With G₀W₀@r2SCAN, we obtain for zinc-blende ZnSe in F-43m, #216 (start: r²SCAN) a G0W0-corrected r2SCAN minimum direct band gap of 2.84 eV and an E_g,dir − E_g (G0W0 on r2SCAN) of 0.00 eV. In experiments on it, the band gap is 2.67 eV (cubic, 300 K).

Calculations on trigonal ScAlGaN₃ in P3m1, #156 with GGA-PBE yield a hole effective mass (harmonic mean over directions) of 0.695 m₀.

With r2SCAN+rVV10, we obtain for SrCa2ThS4 in P63/mmc a volume per atom of 23.9 Å^3/atom.

With r2SCAN+rVV10, we obtain for the (110) surface plane of cubic Li₅Pd₈Bi₃ in Pm-3m, #221 a surface energy γ of 0.96 J m⁻².

Calculations on tetragonal LiSiBO₄ in I-4, #82 with GGA-PBE yield a volume per atom of 9.7 Å^3/atom. As measured, it has a volume of 9.29 Å³/atom (diffraction).

With r2SCAN meta-GGA, we obtain for rhombohedral Th₃ScSn₃Bi in R3m, #160 a formation energy from the elements of -0.66 eV/atom.

With r2SCAN meta-GGA, we obtain for ilmenite FeTiO3 in R-3 a largest site-resolved magnetic moment of 3.51 μ_B, a μ_0M_s of 0.91 T and a min(E_non-FM) − E_FM of 24 meV per magnetic atom. In experiments on it, the ordered moment is 4 μB (for Fe, approximate, neutron diffraction).

With EAM (force field), we obtain for γ-TiAl in P4/mmm (at 5 GPa) a volume per atom of 16.5 Å^3/atom.

With r2SCAN+D4, we obtain for kermesite (Sb2OS2) in P-1 a total magnetic moment per atom of 0.00 μB per atom.

With PBEsol, harmonic, we obtain for cubic K₂NaFeF₆ in Fm-3m, #225 a lowest Γ-point optical phonon frequency (PBEsol, negative if imaginary) of -54 cm^-1, a highest Γ-point phonon frequency without LO-TO splitting (PBEsol) of 528 cm^-1, a lowest cell-doubling zone-boundary phonon frequency from PBEsol (imaginary frequencies given as negative) of -51 cm^-1, a PBEsol frequency of the most unstable phonon mode (negative, or 0 if no mode is unstable) of -54 cm^-1 and an upper edge of the PBEsol phonon spectrum of 540 cm^-1.

With PET-OMAD-S (machine-learned potential), we obtain for tetragonal BaPbSe₂ in P4/mmm, #123 (remark: doubtful: the cell and its end members may not have kept one structure) a mixing enthalpy with respect to Fm-3m BaSe and Fm-3m PbSe of 20.48 meV atom⁻¹.

Calculations on monoclinic Cs₂TiTe₃ in C2/m, #12 with GGA-PBE yield a density of 3.95 g/cm3, a formation energy with respect to competing phases of -89 meV atom⁻¹ and a crystal binding energy relative to isolated atoms of 3.29 eV/atom.

With r2SCAN+rVV10, we obtain for rhombohedral ZnBeS₂ in R3m, #160 a density of 3.42 g/cm3, a formation energy with respect to competing phases of 49 meV atom⁻¹ and a crystal binding energy relative to isolated atoms of 3.99 eV/atom.

With DFT-LDA, we obtain for delafossite copper gallium oxide in R-3m, #166 (pressurized to 20 GPa) a volume per atom of 9.9 Å^3/atom. In the lab, CuGaO2 (R-3m) at ambient pressure shows a volume of 11.32 Å³/atom (diffraction).

Calculations on tetragonal Sr₂NiTaO₆ in I4/m, #87 with r2SCAN meta-GGA (remark: the magnetic order is undecided) yield a largest site-resolved magnetic moment of 0.91 μ_B, a μ_0M_s of 0.10 T, an abs((N_↑ − N_↓)/(N_↑ + N_↓)) at E_F of 100 % and a min(E_non-FM) − E_FM of 0.0 meV per magnetic atom.

With PBE+D3(BJ), we obtain for cubic beryllium telluride in F-43m, #216 (uniaxial strain ε = -1% along [111]) an electron effective mass of 0.28 m₀.